Computed values

Within PBEsol ΔSCF, scaled to measurement, NaAcSe$_2$ (R$\bar{3}$m) is found to have an estimated energy of Ce³⁺'s lowest 4f-5d absorption of 3.01 eV. Within PBEsol ΔSCF, scaled to measurement, LaYO$_3$ (R$\bar{3}$) (site: La1) is found to have an estimated energy of Ce³⁺'s lowest 4f-5d absorption of 2.10 eV. Within PBEsol ΔSCF, scaled to measurement, CaLaAlGeN4 (P21) is found to have an estimated energy of Ce³⁺'s lowest 4f-5d absorption of 2.38 eV.